Computed values

Crystal & Symmetry & Case & Method & Calculated energy band gap [eV] & experimental value \\
\hline
SrAsH & R3m & under biaxial strain of +1.5% in the (0001) plane, other dimensions fixed & B1WC & 1.5 & - \\
CaY$_{2}$O$_{4}$ & Cmcm & - & PBEsol+U & 3.1 & - \\
Ba$_{2}$MnS$_{3}$ & Pnma & - & DFT-r2SCAN & 2.1 & - \\
Ca$_{2}$MnO$_{3}$ & Immm & +3.6% uniaxial deformation along [010], cell otherwise fixed & OFR2 & 1.9 & - \\
Al$_{2}$O$_{2}$(CN$_{2}$) & Cmc2$_{1}$ & - & DFT-HSE06 & 5.0 & - \\
Fe$_{4}$Co$_{5}$ & I4/mmm & - & HSE12s & 0.0 & - \\
HgGa$_{4}$P$_{4}$Te & R3m & -2.4% (0001) biaxial strain & DFT (LDA) & 0.0 & - \\
MgZn$_{4}$Se$_{3}$Te$_{2}$ & R3m & - & DFT-HSE06 & 1.6 & - \\
ZnAlCl$_{4}$ & P-1 & - & rVV10 & 3.2 & - \\
Tl2WBr6 & Fm-3m & -3% biaxial strain in the (111) plane, other dimensions held & vdW-DF3-opt1 & 0.0 & - \\
LaPO4 & P21/c & - & RPBE & 4.3 & optical gap 8.0 eV (host exciton creation energy near 10 K) \\
TlAg$_{3}$ZrTe$_{4}$ & P-43m & - & DFT-HSE06 & 2.2 & - \\